Calculated properties

r²SCAN+rVV10 predicts that the Cu3NbSe4(110) [P-43m]/AlGaN2(100) [Pmc21] [wurtzite (11-20)] interface has a shortest distance across of 1.93 Å.
Boltzmann equation in the hybrid HSE06, with Al's mass set to 80 predicts that tetragonal AlC2P in I-42d, no. 122 (temperature: 300, mass of: Al, mass: 80.0) has a mean lattice thermal conductivity at 300 K by the Boltzmann equation in HSE06, with one element's mass changed of 143.65 W/(m K), a lattice thermal conductivity in its best direction at 300 K by the Boltzmann equation in HSE06, with one element's mass changed of 150.73 W/(m K), a lattice thermal conductivity in its worst direction at 300 K by the Boltzmann equation in HSE06, with one element's mass changed of 129.50 W/(m K), a ratio of the best direction's lattice thermal conductivity to the worst's at 300 K by the Boltzmann equation in HSE06, with one element's mass changed of 1.16, a mean lattice thermal conductivity with one isotope of each element at 300 K by the Boltzmann equation in HSE06, with one element's mass changed of 143.79 W/(m K) and a mean width of the phonons, as a share of their frequency, at 300 K by the Boltzmann equation in HSE06, with one element's mass changed of 0.24 %.
r2SCAN gives YWN3 in P21/m an electron Frohlich coupling of 1.18, an electron polaron binding of 84 meV, an electron polaron mass of 0.80 m_e and a mean longitudinal polar phonon of 71 meV.
PBE+U gives monoclinic bismuth chromium oxide (BiCr7O12) in C2/m, no. 12 a calculated gap between filled and empty bands at the mesh's k-points, which can be wider than the band gap (0 if under 0.1 eV) of 0.50 eV.
r²SCAN+rVV10 gives tetragonal rubidium lithium uranium selenide (RbLiU2Se5) in I4/mcm, no. 140 a magnetisation of 0.20 T.
r²SCAN+rVV10 predicts that the Re(0001) [P63/mmc]/PdCoO2(01-15) [R-3m] interface has a work of separation of 3.51 J/m², a shortest distance across of 2.03 Å and a contact potential of 0.680 eV.
r²SCAN+rVV10 gives the GeS2(001) [P21/c]/Se(10-10) [P3121] interface a work of separation of 0.20 J/m², a shortest distance across of 3.30 Å and an interface dipole of -0.03 eV.
HSE06+SOC gives electrons in ZnSnAs2 in P-4m2 a Seebeck coefficient at 900 K (doping 1e+18 per cm³) of -288 μV/K, a Seebeck coefficient at 900 K (doping 1e+19 per cm³) of -250 μV/K and a Seebeck coefficient at 900 K (doping 1e+20 per cm³) of -117 μV/K.
r2SCAN predicts that triclinic ordered Ga1.75Al0.25O3 in P-1, no. 2 has an electron mass (at 45° from the normal to the ab plane) of 0.28 m_e, an electron mass (at 33° from a) of 0.29 m_e and an electron mass (at 44° from c) of 0.30 m_e.
r2SCAN predicts that a rhombohedral intermetallic Zr3Os4Al(01-18) slab in R-3m, no. 166 has a work function of 4.5 eV.
HSE06, with r²SCAN's spin-orbit correction and a shift set by hand gives monoclinic RhSbAs in P21/c, no. 14 (light: sun, lifetime: 1, gap: HSE06, bands: semilocal, shift: 0.16) (remark: with an input set by hand) a calculated band gap in the cell of 0.71 eV. As measured, it has a band gap of 0.4 eV (ceramic, 300 to 500 K, thermal gap, approximate, resistivity vs temperature).
r2SCAN predicts that tetragonal PtZnTeO6 in P42nm, no. 102 has an electron Frohlich coupling of 0.769, an electron polaron binding of 50 meV, an electron polaron mass of 0.54 m_e, a hole Frohlich coupling of 2.68, a hole polaron binding of 178 meV and a hole polaron mass of 8.8 m_e.
HSE06 predicts that WMoS4 in P-3m1 has a calculated band gap of 1.3 eV. In the lab, WMoS4 (alloy, P63/mmc) shows a band gap of 1.4 eV (photoluminescence at ambient conditions).
r²SCAN+SOC predicts that electrons as charge carriers in monoclinic calcium tin telluride (Ca5SnTe6) in C2/m, no. 12 has a highest power factor over relaxation time (300 K) of 11 ×10¹⁰ W/(m K² s), a highest power factor over relaxation time (600 K) of 28 ×10¹⁰ W/(m K² s) and a highest power factor over relaxation time (900 K) of 46 ×10¹⁰ W/(m K² s).
r2SCAN gives trigonal cesium yttrium chromium oxide (CsYCr2O8) in P-3m1, no. 164 a mean Bader charge (Cs) of 0.93 e, a mean Bader charge (Y) of 2.34 e, a mean Bader charge (Cr) of 2.22 e and a mean Bader charge (O) of -0.96 e.
r2SCAN predicts that MnCoNiGe in F-43m has a plasma frequency of 5.66 eV, a rms Fermi velocity of 7.70 ×10⁵ m/s, a resistivity times mean free path of 14.0 ×10⁻¹⁶ Ω m² and a spin polarisation of current of 99 %.
r2SCAN predicts that Cs3O4F in I4/mmm (at 8 GPa) has a calculated band gap of 0.0 eV.
PET-MAD-S 1.6 (machine-learned potential) predicts that tetragonal scandium iridium rhodium germanide (Sc3IrRhGe) in I4/mmm, no. 139 (remark: doubtful: it relaxed to a cell whose proportions differ from the given one's by over 8%) has a lowest optical phonon at the zone centre (negative if imaginary) of 70.18 cm⁻¹.
r²SCAN+D3(BJ) gives K2PI5 in I4mm a volume of 42 Å³/atom.
r²SCAN+U gives cubic rubidium iron fluoride (Rb3FeF6) in Fm-3m, no. 225 a mean spins with what they induce (Fe) of 5 μB.
r²SCAN+U gives orthorhombic cobalt(II) orthovanadate in Cmc21, no. 36 a thermal expansion at 300 K (a) of 13.0 ppm/K, a thermal expansion at 300 K (b) of 5.9 ppm/K and a thermal expansion at 300 K (c) of 4.3 ppm/K. Experimentally, Co3V2O8 (Cmce) has a linear thermal expansion coefficient of 7.5 10⁻⁶/K (295 K).
r2SCAN predicts that monoclinic intermetallic Ag2Au2Zn in C2/c, no. 15 has a states at Fermi level with spin-orbit coupling of 0.27 per eV per atom.
r²SCAN+SOC gives LaAuS2 in Pc a valence spin splitting of 0.00 meV, a valence spin splitting coefficient α of 0.06 eV Å, a conduction spin splitting of 0.00 meV and a conduction spin splitting coefficient α of 0.08 eV Å.
PBEsol predicts that the (100) facet of tetragonal barium magnesium silicide (BaMg2Si2) in I4/mmm, no. 139 (slab thickness = 6.9 Å) has a work function of 3.5 eV.
PBEsol+DMFT predicts that A15 V3Ga in Pm-3n (-3% biaxial strain in the (001) plane) has a calculated band gap of 0.0 eV. When unstrained V3Ga (Pm-3n) is measured, the band gap is 0 eV (a metal, no gap).
r2SCAN predicts that K incorporated on the Li sublattice (site 2 of 2) in hexagonal dilithium peroxide in P63/mmc, no. 194 (1 out of 16) has a calculated widest gap near the Fermi level of 2.583 eV and a calculated gap between filled and empty levels of 2.583 eV. Experimentally, undoped LiO (P63/mmc) has an optical gap of 3.0 eV (powder, 295 K, UV/Vis diffuse reflectance).
r2SCAN predicts that TaNb2Pt3 in P4/mmm has a volume of 16 Å³/atom.
LDA predicts that monoclinic europium oxysulfate in C2/c, no. 15 has an energy of formation of -2.8 eV/atom.
HISS predicts that monoclinic ordered In0.25Al0.75As0.5Sb0.25P0.25 in Pm, no. 6 has a calculated smallest direct gap of 1.619 eV and a hole mass (harmonic mean over directions) of 0.231 m_e.
r²SCAN+rVV10 predicts that orthorhombic In3AsSe3 in Pmn21, no. 31 (T = 600 K) has a cubic forces at classical thermal displacements percent of harmonic of 28, a four phonon percent of heat carrying phonons scattering of 39 and a tunnelling percent of conductivity of 13.
optB88-vdW gives TiGeSi in P4/mmm a density of states within about 0.2 eV of the Fermi level of 0.811 states/eV per atom.
r²SCAN, for its lowest face predicts that zircon scandium orthovanadate has a surface energy of 0.60 J/m² and a surface ionisation energy of the face of 7.88 eV.